Simulation summary

| Compound | Symmetry | Case | experimental value | Functional | Remark | Result |
|---|---|---|---|---|---|---|
| Cd₃(BO₃)(PO₄) | Pna2₁ | - | - | r2SCAN shifted to the HSE06 gap | - | RI at 589 nm (along a) 1.77; index of refraction for b-polarized light (589 nm) 1.81; refractive index n in the crystallographic c direction at λ = 589 nm 1.80 |
| Na3Np2HfS6 | C2/m | - | - | r2SCAN meta-GGA | - | total DOS at the Fermi energy calculated with SOC 0.42 per eV per atom |
| ScMgZnGa | F-43m | - | - | r2SCAN meta-GGA | - | Ga 4p electron count per atom (filled states) 3.2; occupied Ga 4p band centre relative to E_F -2.97 eV |
| C₁₇H₂₁BrO | P2₁ | - | - | r2SCAN+rVV10 | - | VB1–VB2 splitting 0.00 eV |
| Ba₄IrGa | C2/c | - | - | r2SCAN meta-GGA | - | Ga-site V_zz 3.69 ×10²¹ V/m²; absolute value of eQV_zz/h at the gallium nucleus 15.3 MHz; highest ν_NQR(Ga) 7.63 MHz |
| β-Ga₂O₃ | C2/m | S_O-Liᵢ associate | - | HSE06 hybrid DFT | S_O–Li_i(+5) may not be converged | metastable (+5/+4) level relative to the valence band maximum 1.48 eV; metastable (+5/+4) level's depth below the conduction band minimum 2.71 eV |
| ZrTi₂Ni₃As | Pmm2 | - | - | r2SCAN meta-GGA | - | mean atomic volume 14 Å^3/atom |
| gamma-N | - | - | N2 (Pa-3): optical gap = 8.5 eV (film, 6 K, VUV absorption) | B1WC | - | calculated band gap 8.8 eV |
| RaNpO₃ | Imma | - | - | r2SCAN+U | - | energy above the convex hull 0.0 meV/atom; theoretical density 9.59 g/cm³ |
| CaNiH₃BP₂O₁₀ | C2/c | - | - | r2SCAN+U | - | effective hole mass 4° away from the [101] direction 9.3 m₀; hole effective mass along the b axis 19 m₀; effective hole mass 3° away from the [10−1] direction 20 m₀ |
| CuCrO₄ | Cmcm | [100] axis strained uniaxially by -0.8% | - | DFT (PBEsol) | - | spin polarization near the Fermi level -49.09 %; highest spin moment of any atom 0.575 μ_B; total energy per atom referenced to zero strain 0.353 meV/atom; uniaxial stress (tension positive) -1.204 GPa |
| P213 RhSi(100) on Pm-3n Nb3Ge(100) | - | - | - | r2SCAN+rVV10 | - | work of separation W_sep 3.31 J/m²; minimum interfacial distance 2.48 Å; Φ(RhSi) − Φ(Nb₃Ge) 0.916 eV |